Formula; Space group; Functional; Result; expt.
NiCO3; Pna21; HSE06; maximum absolute site-projected moment within Ni spheres 1.72 μ_B; NiCO3 (R-3c): ordered moment 1.9 μB (for Ni, at 4.5 K, by neutron diffraction, on a powder)
NaAc₂PtO₆; No. 14; HSE06; "maximum absolute site-projected moment within Pt spheres 0.38 μ_B; maximum absolute site-projected moment within O spheres 0.11 μ_B"; -
RaCe₂VO₅; No. 71; HSE06; "maximum absolute site-projected moment within V spheres 1.98 μ_B; maximum absolute site-projected moment within Ce spheres 0.92 μ_B"; -
HfV₂O₆; No. 12; HSE06; maximum absolute site-projected moment within V spheres 0.73 μ_B; -
Ac₂CoMnO₆; No. 225; HSE06; "maximum absolute site-projected moment within Mn spheres 2.76 μ_B; maximum absolute site-projected moment within Co spheres 2.53 μ_B"; -
Cs₃Na₃MnCl₈; No. 166; HSE06; maximum absolute site-projected moment within Mn spheres 4.54 μ_B; -
Mg₂CrWO₆; No. 14; HSE06; "maximum absolute site-projected moment within Cr spheres 2.51 μ_B; maximum absolute site-projected moment within W spheres 0.43 μ_B"; -
Na₃Fe₂PdO₆; No. 12; HSE06; "maximum absolute site-projected moment within Fe spheres 4.03 μ_B; maximum absolute site-projected moment within Pd spheres 0.56 μ_B; maximum absolute site-projected moment within O spheres 0.38 μ_B"; -
K₂Ir(IO₃)₆; No. 148; HSE06; maximum absolute site-projected moment within Ir spheres 0.52 μ_B; -
BaCrSi₄O₁₀; No. 130; HSE06; maximum absolute site-projected moment within Cr spheres 3.03 μ_B; -
NiSe2O5; C2/c; HSE06; maximum absolute site-projected moment within Ni spheres 1.74 μ_B; -
Na₃CeF₈; No. 221; HSE06; maximum absolute site-projected moment within F spheres 0.14 μ_B; -